the La-Rh-Zn-In compound LaRhZnIn3 in Pmma was studied in r2SCAN, where its resistivity times mean free path along worst axis equals 28.6 ×10⁻¹⁶ Ω m².
Ag2ScInTe4 in I-42m (temperature: 300, bands: hse06, carriers: holes, doping: 19) was studied in AMSET without the carriers' screening of phonons (r²SCAN's bands fitted to HSE06's, with spin-orbit coupling), where its mobility of holes at 300 K by AMSET equals 23 cm²/(V s), its mobility of holes at 300 K by AMSET along the second-best axis equals 31 cm²/(V s), its share of polar phonons in the pure crystal's scattering of holes at 300 K equals 90 %, its rate at which polar phonons scatter holes in the pure crystal at 300 K equals 71.8 per ps, its mobility with 10¹⁹ holes per cm³ at 300 K by AMSET equals 16 cm²/(V s) and its conductivity with 10¹⁹ holes per cm³ at 300 K by AMSET equals 25 S/cm.
The (11-1) surface of Ca2NbN3 in C2/c (ending in half a plane of Ca2N2 over CaNb) was studied in r2SCAN, where its outer atoms move out from slab middle (Ca) equals -0.14 Å and its outer atoms move out from slab middle (N) equals -0.34 Å.
potassium nickel telluride (KNi2Te3) in P-3m1 was studied in r²SCAN+rVV10, where its mean Bader basin volume (K) equals 22.2 Å³, its mean Bader basin volume (Ni) equals 15.1 Å³ and its mean Bader basin volume (Te) equals 36.8 Å³.
the Sr-Mg-Zn compound Sr3Mg7Zn2 in R-3m was studied in r2SCAN, where its absorption of a small sphere in water (400 to 700 nm) equals 25 μm²/μm³ and its absorption of a small sphere in water (700 to 1350 nm) equals 3.4 μm²/μm³.
Within r²SCAN+U, gasparite-(Ce) (AsCeO4) is found to have a bulk over shear modulus of 2.23, a longitudinal sound speed of 5.50 km/s, a transverse sound speed of 2.92 km/s, a mean sound speed of 3.26 km/s, a Debye temperature of 406 K and a minimum lattice thermal conductivity of 1.1 W/(m K).
magnesium scandium protactinium nitride (Mg2ScPaN4) in P2/m was studied in r2SCAN, where its mean electron mass equals 1.30 m_e.
Within r2SCAN, RhUS3 in Pnma is found to have a computed band gap with spin-orbit coupling of 0.00 eV.
Experiment gives IrO2 (P42/mnm) a resistivity of 30 μΩ cm (295 K). Within r2SCAN, rutile-type IrO2 is found to have a phonon-limited resistivity at 300 K of 8.6 μΩ cm.
Cl2CoO2Sr2 in I4/mmm was studied in HSE06, where its computed band gap equals 4.08 eV.
thallium thulium selenide (TlTmSe2) in R-3m (at a temperature of 300 K) was studied in r²SCAN+rVV10, where its median free path (heat carriers) equals 10 nm, its median speed (heat carriers) equals 1.5 km/s and its median lifetime (heat carriers) equals 7.3 ps.
Within r2SCAN, the Sr-La-Zn compound SrLa3Zn2 in P4/mmm is found to have a density of states within about 0.2 eV of the Fermi level of 1.219 states/eV per atom.
the Ni-Pd-Pt compound Ni2Pd2Pt in Immm was studied in r2SCAN, where its states at Fermi level with spin-orbit coupling equals 1.10 per eV per atom.
Interstitial Na in alacranite (As8S9) in P2/c was studied in the study of a defect in DD-RSH-CAM (with r²SCAN+rVV10's lattice and size correction), where its defect's donor level by DD-RSH-CAM, below the conduction-band bottom equals 0.44 eV, its defect's acceptor level by DD-RSH-CAM, above the valence-band top equals 2.63 eV and its defect's deepest level by DD-RSH-CAM, from the nearer band edge equals 0.44 eV.
the Np-Rh-Pt compound Np2Rh3Pt3 in Pmmm was studied in r2SCAN, where its states at the Fermi level per eV per atom of its element (Np 6d) equals 0.25, its states at the Fermi level per eV per atom of its element (Np 5f) equals 0.61, its states at the Fermi level per eV per atom of its element (Rh 4d) equals 1.25 and its states at the Fermi level per eV per atom of its element (Pt 5d) equals 0.68.
Within r²SCAN shifted to the HSE06 gap, manganese platinum protactinium oxide (MnPtPaO6) in C2/c is found to have a refractive index at long wavelengths of 2.58, an electronic permittivity of 6.68, a refractive index at 589 nm of 2.98, a birefringence at long wavelengths of 0.138, a birefringence at 589 nm of 0.352 and an onset of direct absorption at 1 per μm of 2.26 eV.